| crystal | symmetry | system | functional | volume [Å³ per atom] | observed |
|---|---|---|---|---|---|
| Hf4Si3Ge | Pm, No. 6 | - | PET-MAD-S 1.6 (machine-learned potential) | 17.2 | - |
| SrAgZn | Imm2, No. 44 | - | r2SCAN | 24.6 | - |
| Y6Mg23Te | Fm-3m | - | r2SCAN | 24.6 | - |
| Mn2FeRh4Pb | Pmmn, No. 59 | - | r2SCAN | 14.9 | - |
| Sc5TaC4 | C2/m, No. 12 | - | r2SCAN | 14.8 | - |
| Cr3Si-type Nb3Pt | - | - | LDA | 16.5 | volume = 17.16 Å³/atom (diffraction) |
| CaMg2Sb2 | P-3m1, No. 164 | ε_biax = +1% in the (0001) plane | PET-OMat-S (machine-learned potential) | 29.3 | unstrained CaMg2Sb2 (P-3m1): volume = 28.51 Å³/atom (diffraction) |
| Cs5LiSbAs | R3m, No. 160 | - | PBEsol | 41.8 | - |
| HfSc3Ta4Ga4 | I4mm, No. 107 | -1.5% uniaxial strain parallel to [100] | SevenNet-0 (machine-learned potential) | 19.3 | - |
| FePt2 | Cmcm | - | r2SCAN | 14.4 | - |
| Pb2ZnSi2O7 | P-42_1m, No. 113 | - | r2SCAN | 14.2 | - |
| Pd2Pt4Sb | P1, No. 1 | - | r2SCAN | 15.9 | - |